Crystal	Space group	System	Functional	Remark	Result	experimental value
cubic CaCu₃Cr₂Sb₂O₁₂	Pn-3	-	r2SCAN+U	-	magnetic moment on the copper atom -0.65 μ_B; magnetic moment on the chromium atom 2.41 μ_B; magnetic moment on the oxygen atom -0.07 μ_B	-
Sc2MgZr4	Cmmm	-	r²SCAN	-	PDOS(EF) of scandium 3d orbitals per eV per atom of Sc 1.31; PDOS(EF) of zirconium 4d orbitals per eV per atom of Zr 1.05	-
trigonal InAl₅N₆	P3m1	-	HSE06@PBE	-	calculated minimum direct band gap 2.620 eV	-
Cd2OS	Cm	holes	r2SCAN with spin–orbit coupling	The undoped crystal's own electrons and holes change the coefficient by 10 μV/K or more up to 10¹⁸ per cm³ at 600 K and up to 10¹⁹ at 900 K, and the second set's often at heavier doping and lower temperature too. Those values, of which some even have their sign reversed, hang on the gap, and on giving electrons and holes the same relaxation time. r2SCAN usually makes a gap too narrow. HSE06 gives these bands a gap of 1.19 eV	largest ratio of power factor to scattering time at room temperature 13 ×10¹⁰ W/(m K² s); largest ratio of power factor to scattering time at 600 K 25 ×10¹⁰ W/(m K² s); largest ratio of power factor to scattering time at 900 K 35 ×10¹⁰ W/(m K² s)	-
hexagonal Ba₃Ir(CN)₃	P6₃/m	V_C	DD-RSH-CAM	-	(-/2-) thermodynamic transition level above the valence band edge 1.16 eV; (-/2-) thermodynamic transition level below the conduction band edge 0.33 eV	-
cubic IrPdIn₂	Fm-3m	-	r²SCAN	-	plasma frequency ωp 6.82 eV; rms electron group velocity at EF 7.95 ×10⁵ m/s; product of resistivity and mean free path 9.31 ×10⁻¹⁶ Ω m²	-
BaLaAuTe3	Pnma	-	r2SCAN+rVV10	-	formation energy relative to the convex hull 6 meV atom⁻¹; E_coh per atom 4.49 eV per atom; density ρ 7.22 g/cm3; E_form (SOC) -1.515 eV per atom	-
imiterite (Ag₂HgS₂)	P2₁/c	-	HSE06	-	calculated minimum direct band gap 1.467 eV	-
monoclinic Ca₂GaNbO₆	C2/m	-	r²SCAN	has imaginary modes	most negative vibrational frequency of the lattice -117 cm⁻¹; high-frequency edge of the phonon DOS 827 cm⁻¹	-
monoclinic AlTaO₄	P2₁/c	calculated at 300 K	r²SCAN	-	κ_lat 9.3 W/(m K); isotopically pure lattice thermal conductivity 9.3 W/(m K); lattice contribution to the thermal conductivity with 100 nm grains 7.0 W/(m K); lattice thermal diffusivity αL 3.3 mm²/s; isochoric heat capacity per unit volume 2.85 MJ/(m³ K); anharmonic phonon linewidth as a percentage of phonon frequency (weighted by heat capacity) 2.6	AlTaO4 (C2/m): thermal conductivity = 3.9 W/(m K) (polycrystal, 94.5% dense, 298 K, laser flash with DSC heat capacity)
monoclinic HfSi₂	C2/c	Rh_Si (next to 4 Hf and 4 Si), 1 in every 20 substituted	LDA	-	near-Fermi-level density of states (DOS, window half-width ≈ 0.4 eV) 0.292 states/eV per atom	-
Ni2GaAl4	R-3m	-	r²SCAN	-	number of 3d electrons per nickel atom in filled states 8.9; occupied Ni 3d band center relative to the Fermi level -2.42 eV; number of 4s electrons per gallium atom in filled states 1.1; occupied Ga 4s band center relative to the Fermi level -6.43 eV; number of 4p electrons per gallium atom in filled states 2.2; occupied Ga 4p band center relative to the Fermi level -3.03 eV	-
cubic C (100) deposited on orthorhombic Si₂N₂O (110)	-	-	r2SCAN+rVV10 with HSE06 band edges	-	band offset VBM(C) − VBM(Si₂N₂O) 1.13 eV; band offset CBM(C) − CBM(Si₂N₂O) -0.21 eV	-
monoclinic La₄IrSe₂S(001) surface	P2/m	terminated by La over La and IrS	r2SCAN+rVV10	-	electron work function 3.00 eV	-
trigonal PbCdSnS₃	P3m1	-	PET-OMat-S (machine-learned potential)	-	lowest Γ-point phonon frequency excluding acoustic modes (imaginary reported as negative) 43.94 cm⁻¹	-
tetragonal K₂BaNp₂S₇	I4/mmm	neptunium-237 Mössbauer spectra	r2SCAN+rVV10	-	isomer shift (IS) at the Np site relative to NpAl₂ -22 mm/s	-